Calculated properties

compound & symmetry & case & measured & theory & remark & result \\
\hline
Ca5Si2N6 & C2/m & Vac_Ca, Wyckoff site 4h, x = 0, y = 0.24, z = 0.5 & - & HSE06 hybrid DFT & - & double acceptor level (-/2-) above Ev 0.65 eV; double acceptor level (-/2-) below Ec 3.07 eV \\
HfZrO4 & P2/c & (111) surface & - & r2SCAN meta-GGA & - & r2SCAN E_ads(H2, molecular) -0.22 eV \\
IrPb2F8 & C2/m & - & - & r2SCAN meta-GGA & - & me* (25° from [001]) 17 mₑ; me* at 17° from [101] 24 mₑ; electron effective mass along the b axis 30 mₑ \\
Hf4CN2 & C2/m & - & - & r2SCAN meta-GGA & - & magnetization M 0.00 Bohr magnetons per atom \\
InTa5 & Cmmm & - & - & r2SCAN meta-GGA & - & average atomic basin volume of tantalum from Bader analysis 18.1 Å3; average atomic basin volume of indium from Bader analysis 20.2 Å3 \\
C4H7N9 & P2_1/c & - & volume = 9.83 Å³/atom (200 K, diffraction) & r²SCAN+rVV10 & - & V/N 9.2 Å3/atom \\
brownmillerite GaMnCa2O5 & Ima2 & neutral Vac_Ca, Ca-rich limit & - & r²SCAN+U & - & formation energy without structural relaxation 8.50 eV; variation of the total magnetic moment -2 μB \\
Ga4V8CN3 & P-3m1 & - & - & r2SCAN meta-GGA & - & second-order elastic constant C11 306 GPa; second-order elastic constant C12 62.7 GPa; second-order elastic constant C13 109 GPa; second-order elastic constant C33 208 GPa; second-order elastic constant C44 140 GPa; second-order elastic constant C14 -0.8 GPa \\
Mo3Se4 & R-3 & at a temperature of 300 K & - & r2SCAN meta-GGA & metallic, and in good metals electrons carry most of the heat; the lattice part leaves out scattering by electrons, so may be too high & a-axis lattice thermal conductivity 3.5 W m⁻¹ K⁻¹; phonon thermal conductivity along b 3.5 W m⁻¹ K⁻¹; κL,c 3.9 W m⁻¹ K⁻¹ \\
V2NbB & Cmcm & - & - & r2SCAN meta-GGA & - & shear elastic modulus 122 GPa; E 311 GPa; Poisson's ratio ν 0.27; ρ 6.82 g cm⁻³; bulk modulus (K) 226 GPa; elastic anisotropy index Aᵁ 0.07 \\
perovskite yttrium orthoscandate & - & - & - & r2SCAN meta-GGA & - & zz component of the Y electric-field-gradient tensor in its principal axis system -9.49 ×10²¹ V/m²; asymmetry parameter of the electric field gradient at Y 0.75; zz component of the Sc electric-field-gradient tensor in its principal axis system 1.53 ×10²¹ V/m²; asymmetry parameter of the electric field gradient at Sc 0.90; size of the Sc NMR quadrupolar coupling CQ 8.13 MHz; highest nuclear quadrupole resonance frequency of scandium 1.59 MHz \\
TiNi2Si & Cmcm & - & - & HSE06 hybrid DFT & - & calculated bandgap energy 0.00 eV \\
Al4Mg & I4/m & - & - & DFT (PBEsol) & - & frequency of the lowest Γ-point optical mode (negative values denote imaginary frequencies) 177.8 1/cm; e-ph resistivity at 300 K (I ∥ ab) 4.392 uOhm cm; c-axis electron-phonon resistivity at 300 K 3.831 uOhm cm; electron-phonon interaction constant lambda 0.447; electron mean free path λ (300 K) 16.57 nm \\
CuPdSr2As4 & Amm2 & - & - & r2SCAN meta-GGA & - & average atomic basin volume of strontium from Bader analysis 18.9 Å3; average atomic basin volume of palladium from Bader analysis 20.0 Å3; average atomic basin volume of copper from Bader analysis 14.6 Å3; average atomic basin volume of arsenic from Bader analysis 25.2 Å3 \\
Ag2Ba3S4 & C2/m & - & - & r²SCAN+rVV10 shifted to the HSE06 gap & - & calculated absorption edge offset above Eg 0.10 eV; optical absorption edge at 10 μm⁻¹ (direct transitions only) 3.25 eV; 589 nm absorption coefficient due to k-conserving transitions 0.00 per μm; limiting efficiency of a 0.5-micrometre-thick solar cell based on the direct absorption spectrum 7.3 % \\
TaV2Rh & Ama2 & - & - & r2SCAN meta-GGA & - & second-order elastic constant C11 446 GPa; second-order elastic constant C12 129 GPa; second-order elastic constant C13 130 GPa; second-order elastic constant C22 366 GPa; second-order elastic constant C23 195 GPa; second-order elastic constant C33 368 GPa \\
RuMn4Ta & F-43m & biaxial ε∥ = -1%, (111) plane & - & rVV10 & - & V/N 12.5 Å3/atom \\
Zn3Ir & P6_3/mmc & - & - & r2SCAN meta-GGA & - & electronic density of states N(EF) with SO coupling 0.35 per eV per atom; binding energy per atom relative to free atoms (SOC included) 2.92 eV/atom \\
BaPuB2O6 & R-3 & - & - & r²SCAN+U & - & nearest-neighbour B–O distance 1.38 Å; nearest-neighbour Pu–O distance 2.24 Å; nearest-neighbour Ba–O distance 2.76 Å \\
HgZnAs2P2 & R3m & 1/1 SL & - & DFT (PBEsol) & - & heat of formation 0.14 eV/atom \\
potassium molybdate(VI) & C2/m & (001) face & - & r²SCAN+rVV10 & - & VBM depth below vacuum 6.89 eV \\
Mg3HgSe4 & P-43m & - & - & DD-RSH-CAM with spin-orbit coupling & - & calculated bandgap energy 2.90 eV \\
Bi4P6S18 & P2_1/c & - & - & r²SCAN+rVV10 & - & effective mass of electrons in the layer plane 0.54 mₑ; electron DOS mass mde 1.0 mₑ; effective density of states at the conduction band edge at 300 K 2.5e+19 cm⁻³; energy difference between the first and second conduction bands 0.00 eV; effective mass (holes) 1.4 mₑ; in-plane mh* 1.4 mₑ \\
GeAsSe & Pnna & +3% biaxial strain in the (001) plane & - & r²SCAN+D3(BJ) & - & longest Se–neighbour distance in the first coordination sphere 2.393 Å; strain perpendicular to the (001) plane -3.016 % \\
RbTl(CO3)2 & C2/c & - & - & r2SCAN meta-GGA & - & energy above hull (E_hull) 0.0 meV per atom; cohesive energy (E_coh) 4.94 eV/atom; ρ 4.88 g cm⁻³; formation energy with SOC -1.421 eV/atom \\
C13H14O3 & P-1 & - & - & r²SCAN+rVV10 & - & mh* (2° from b) 14 mₑ \\
Zr2MnO6 & C2/m & - & - & Boltzmann equation in r²SCAN+U & - & relative contribution of phonon coherences to the lattice thermal conductivity at 300 K (BTE, r2SCAN+U) 3.19 %; r2SCAN+U BTE mode-averaged phonon linewidth normalized by frequency at 300 K 1.68 % \\
Fm-3m Cu(110) on Cmce Ta3I7(001) & - & - & - & r²SCAN+rVV10 & this method failed a lab check: work of separation & work per unit area to separate the interface into two free surfaces 0.516 J/m^2 \\
SrIn2S4 & Fddd & In vacancy, site 32h at 0.09 0 0.95 & - & r²SCAN+rVV10 with HSE06 band edges & further charges may be stable & zero-phonon transition energy for electron capture by the q = -2 defect 1.10 eV; lattice relaxation energy for electron capture by the -2 charge state 0.51 eV; mean energy of the phonons coupled to electron capture by a center of charge -2 22 meV; lower-bound estimate of the Huang–Rhys parameter S for electron trapping in charge state -2 23.4; classical barrier for nonradiative electron capture in the -2 charge state 0.17 eV; PL band maximum ħω_max for radiative capture of a CBM electron in charge state -2 0.59 eV \\
MoLaCa2O6 & P2_1/c & - & - & r²SCAN+U & - & effective DOS Nv (T = 300 K) 5.8e+19 cm⁻³; energy separation to the next valence band of the same spin 0.06 eV; energy offset to the valence-band maximum of the other spin channel 1.60 eV \\
Bi10Mo3O24 & C2 & Bi vacancy, site 4c at 0.24 0.48 0.81 & - & r²SCAN with HSE06 band edges & further charges may be stable & transition level (+/3-) above Ev 1.60 eV; transition level (+/3-) below Ec 2.21 eV \\
MgAs2O6 & P-31m & p-type conduction & - & HSE06+SOC & - & Seebeck coefficient α for a doping density of 1e+18/cm³ at 300 K 778 μV K⁻¹; Seebeck coefficient α for a doping density of 1e+19/cm³ at 300 K 580 μV K⁻¹; Seebeck coefficient α for a doping density of 1e+20/cm³ at 300 K 382 μV K⁻¹; Seebeck coefficient α for a doping density of 1e+21/cm³ at 300 K 184 μV K⁻¹ \\